CsBrF6 in R-3m, -3% uniaxial strain along [0001] by GLLB-SC -> calculated energy gap 6.09 eV
rhombohedral V2O3 by HSEsol -> calculated energy gap 1.82 eV; vs experiment: V2O3 (C2/c): band gap = 0.6 eV (at an unstated temperature)
NaCsTe in P4/nmm, tetragonal by HSE06+D3 -> calculated energy gap 3.10 eV
PdPtCuAl in Fmmm by HSEsol -> calculated energy gap 0.00 eV
MnBaC in P4/nmm, tetragonal by HSE06 -> calculated energy gap 0.00 eV
AgAl2SbTe2 in I-4m2 by HSE06 -> calculated energy gap 1.39 eV
C10H11NO8Zn in P2_1, monoclinic by r2SCAN+rVV10 -> calculated energy gap 2.83 eV
AuZnAg2F6 in P-1, triclinic by HSE06 -> calculated energy gap 2.22 eV
SnIn2Au2 in Cmcm, orthorhombic by r2SCAN -> calculated energy gap 0.00 eV
VMn2I6 in C2/m, monoclinic by HSE06 -> calculated energy gap 3.05 eV
Fe3Al2B2 in Cmmm by PBEsol+DMFT -> calculated energy gap 0.00 eV
CO2 in R-3c, rhombohedral, at 1 GPa by HSE06+D3(BJ) -> calculated energy gap 8.54 eV